Ba$_2$CeO$_4$ [#55] was studied in r2SCAN, where its shear modulus equals 38 GPa and its Young's modulus equals 100 GPa.
Ti$_2$NiAl$_3$ [#63] was studied in r2SCAN, where its shear modulus equals 96 GPa and its Young's modulus equals 232 GPa.
Within r²SCAN+rVV10, orthorhombic Cu$_2$GeSe$_3$ is found to have a shear modulus of 29 GPa and a Young's modulus of 76 GPa.
LaPO4 [P21/c] was studied in r2SCAN, where its shear modulus equals 53 GPa and its Young's modulus equals 139 GPa. When it is measured, the shear modulus is 51 GPa (polycrystal) and the Young's modulus is 151 GPa (polycrystal).